Simulation summary

Compound; Space group; Functional; Average volume per atom [Å^3/atom]; measured
TiN; P63/mmc; r²SCAN; 11.1; TiN (Fm-3m): volume 9.51 Å³/atom (diffraction)
Ba2CuIr3O12; C2/m; r²SCAN; 13.4; -